First-principles data

Within PBEsol, BeOsSi in I4mm is found to have a lowest Γ-point phonon frequency excluding acoustic modes (imaginary reported as negative) of 285.2 cm^-1, an average electronic part of the relative permittivity of 15.81, a mean phonon thermal conductivity κph at a temperature of 300 K of 28.15 W/m·K, a κL perpendicular to c at 300 K of 28.22 W/m·K, a lattice contribution to the c-axis thermal conductivity at 300 K of 28.00 W/m·K and a direction-averaged lattice contribution to the thermal conductivity at 300 K with every element isotopically pure of 29.20 W/m·K.
Within r2SCAN+rVV10, La3PoI7 in P3m1 is found to have a distance to the convex hull of 91 meV/atom, a cohesive energy per atom of 3.95 eV per atom, a calculated density of 4.93 g/cm3 and a formation energy per atom including spin-orbit coupling of -1.621 eV per atom.
Measurements on unstrained HfO2 (monoclinic, P21/c) find a smallest direct gap of 5.61 eV (powder, 300 K, diffuse reflectance). HfO2 in Pmn21 ([100], [010] shear strain component = +3.38%) was studied in PBEsol, where its calculated direct gap Eg,dir equals 3.972 eV.
Within r2SCANh, AgScS2 in R3m is found to have a static dielectric constant of 17.
Within r2SCAN, alpha-LiIO3 is found to have an electric field gradient Vzz at Li of 0.053 ×10²¹ V/m², a (Vxx − Vyy)/Vzz at the Li site of 0.00, a magnitude of the Li quadrupole coupling constant of 0.051 MHz, a highest zero-field quadrupole resonance frequency of the Li nuclei of 0.026 MHz, an electric field gradient Vzz at I of -54.7 ×10²¹ V/m² and a (Vxx − Vyy)/Vzz at the I site of 0.00.
Measurements on MnPt3 (Pm-3m) find an ordered moment of 3.6 μB (for Mn). Cu3Au-type MnPt3 was studied in r2SCAN, where its density of electronic states g(E) within roughly 0.4 eV on either side of the Fermi level equals 0.656 states/eV per atom, its degree of spin polarisation around EF equals 19.15 % and its largest local magnetic moment (spin contribution) equals 4.006 μB.
Ti5Pt6Zn in Immm was studied in r2SCAN, where its highest spin moment in any atom-centred sphere equals 0.74 μB.
Within HSE06, Mn3Fe2Cr(PO4)6 in P1 is found to have a calculated Eg of 1.1 eV.
Within r2SCAN+rVV10, KPtH2Cl8 in P-1 is found to have an electron effective mass at 17° from the a axis of 9.7 m_e and a conduction-band effective mass 18° off the ac-plane normal of 22 m_e.
FeCo4Ir15 in P4/mmm was studied in r2SCAN, where its net spin moment equals 0.0 μB/atom.
Within r2SCAN, SrAgZn2Ge in Imm2 is found to have a stiffness coefficient c44 of 33.3 GPa, a stiffness coefficient c55 of 31.7 GPa and a stiffness coefficient c66 of 20.2 GPa.
orthorhombic Ca2Ge(100) covered by hexagonal AuSn(10-11) was studied in r2SCAN+rVV10 (remark: this method failed a lab check: work of separation), where its work of separation (WoS) equals 1.91 J/m2.
Within r2SCAN, Ba5PtN in C2/c is found to have a Ba 5p electron count per atom (filled states) of 6.0, an EF-referenced center of mass of the occupied Ba 5p partial DOS of -14.21 eV, a Pt 5d electron count per atom (filled states) of 9.6, an EF-referenced center of mass of the occupied Pt 5d partial DOS of -2.88 eV, a N 2p electron count per atom (filled states) of 4.7 and an EF-referenced center of mass of the occupied N 2p partial DOS of -1.88 eV.
Mn2MoN in R3m was studied in HISS, where its net spin moment equals 1.4 μB/atom.
orthorhombic perovskite LaYO3(0 0 1) (t_film = 11.7 Å) was studied in WC, where its valence band maximum below the vacuum level equals 4.7 eV.
Within r2SCAN, LBO (LiB3O5) (evaluated at temperature T = 600 K) is found to have a third-order anharmonic force in classically sampled thermal configurations as a percent of the harmonic force of 17, a percentage contribution of four-phonon processes to the scattering of heat-carrying phonons of 18 and a coherence contribution to lattice thermal conductivity in percent of 32.
Within r2SCAN shifted to the HSE06 gap, olivine Mn2GeS4 is found to have a refractive index at 589 nm for light polarized along a of 2.61, a real part of the refractive index for E ∥ b at 589 nm of 2.59 and a nc(589 nm) of 2.77.
Within r2SCAN+rVV10, C11H8CdClN3S in P-1 is found to have an electric field gradient Vzz at Cl of -5.93 ×10²¹ V/m², a (Vxx − Vyy)/Vzz at the Cl site of 0.93, a magnitude of the Cl quadrupole coupling constant of 11.7 MHz and a highest zero-field quadrupole resonance frequency of the Cl nuclei of 6.64 MHz.
amorphous Al0.49Ta0.3Hf0.21O1.905 was studied in r2SCAN (remark: a learned potential made the glass), where its static relative permittivity εr equals 12.594.
Co2GaAl in P4/mmm was studied in r2SCAN, where its perceptual lightness L* equals 74.
Within r2SCAN+rVV10, P42/mnm TaO2(100) on Pm-3m SrMg(111) is found to have a work of separation (WoS) of 1.70 J/m2, a shortest nearest-neighbor distance across the interface of 1.99 Å and a contact potential across the interface of 1.67 eV.
Within r2SCAN+rVV10, K2BeSnS4 in I-4 is found to have an electric field gradient Vzz at S of 13.6 ×10²¹ V/m², a (Vxx − Vyy)/Vzz at the S site of 0.21, a magnitude of the S quadrupole coupling constant of 22.9 MHz and a highest zero-field quadrupole resonance frequency of the S nuclei of 11.5 MHz.
Within HSE06 with spin–orbit coupling, electrons in O1-NiO2 in P-3m1 is found to have a thermoelectric power (TEP) at 900 K with doping of 1e+18 per cubic centimetre of -788 μV/K, a thermoelectric power (TEP) at 900 K with doping of 1e+19 per cubic centimetre of -590 μV/K, a thermoelectric power (TEP) at 900 K with doping of 1e+20 per cubic centimetre of -393 μV/K and a thermoelectric power (TEP) at 900 K with doping of 1e+21 per cubic centimetre of -207 μV/K.
Within PBEsol, YSc2BN4 in Pmmm is found to have a calculated Eg of 0.0 eV.